Crystal  Symmetry  Theory  Result  expt.
tetragonal Mg$_{5}$Ag$_{4}$  #139  r2SCAN  shear modulus 31 GPa; elastic modulus (E) 81 GPa  -
tetragonal ScHf$_{2}$Sb  #131  PBEsol  shear modulus 38 GPa; elastic modulus (E) 102 GPa  -
HfAu4Zn3  P4/mmm  r2SCAN  shear modulus 25.5 GPa; elastic modulus (E) 72.0 GPa; Poisson ratio 0.41; density ρ 14.5 g/cm3; hydrostatic bulk modulus 136 GPa; universal anisotropic index 4.2  -
trigonal Nb$_{2}$CTeSe  #156  r2SCAN+rVV10  shear modulus 48.0 GPa; elastic modulus (E) 117 GPa; Poisson ratio 0.21; density ρ 7.26 g/cm3; hydrostatic bulk modulus 56.4 GPa; universal anisotropic index 3.1  -
monoclinic FeCo$_{3}$P$_{4}$  #6  r2SCAN  shear modulus 127 GPa; elastic modulus (E) 317 GPa; Poisson ratio 0.25; density ρ 6.61 g/cm3; hydrostatic bulk modulus 211 GPa  -
triclinic Y$_{3}$BiO$_{7}$  #2  r2SCAN  shear modulus 76.1 GPa; elastic modulus (E) 195 GPa; Poisson ratio 0.28; density ρ 6.41 g/cm3; hydrostatic bulk modulus 150 GPa; universal anisotropic index 0.11  -
tetragonal ZrCuAs$_{2}$  #129  r2SCAN  shear modulus 51.9 GPa; elastic modulus (E) 136 GPa; Poisson ratio 0.31; density ρ 7.46 g/cm3; hydrostatic bulk modulus 121 GPa; universal anisotropic index 0.10  -
monoclinic Gd$_{2}$Ti$_{2}$O$_{7}$  #12  r2SCAN  shear modulus 33.0 GPa; elastic modulus (E) 90.7 GPa; Poisson ratio 0.37; density ρ 5.19 g/cm3; hydrostatic bulk modulus 115 GPa; universal anisotropic index 1.7  Gd2Ti2O7 (Fd-3m): density 6660 kg/m³, bulk modulus 176 GPa (high-pressure X-ray diffraction)
tetragonal La$_{2}$MgZn$_{3}$In$_{4}$  #115  r2SCAN  shear modulus 36.9 GPa; elastic modulus (E) 92.7 GPa; Poisson ratio 0.25; density ρ 6.73 g/cm3; hydrostatic bulk modulus 63.0 GPa; universal anisotropic index 0.29  -
tetragonal Sc$_{5}$Ni$_{2}$Ge  #140  r2SCAN  shear modulus 28.1 GPa; elastic modulus (E) 76.1 GPa; Poisson ratio 0.35; density ρ 4.60 g/cm3; hydrostatic bulk modulus 86.2 GPa; universal anisotropic index 0.79  -
AgSn2Te3  Immm  r2SCAN+rVV10  shear modulus 22.1 GPa; elastic modulus (E) 58.5 GPa; Poisson ratio 0.32; density ρ 7.04 g/cm3; hydrostatic bulk modulus 54.3 GPa; universal anisotropic index 0.97  -
hexagonal ThMgFe$_{8}$B$_{2}$  #191  r2SCAN  shear modulus 71 GPa; elastic modulus (E) 181 GPa  -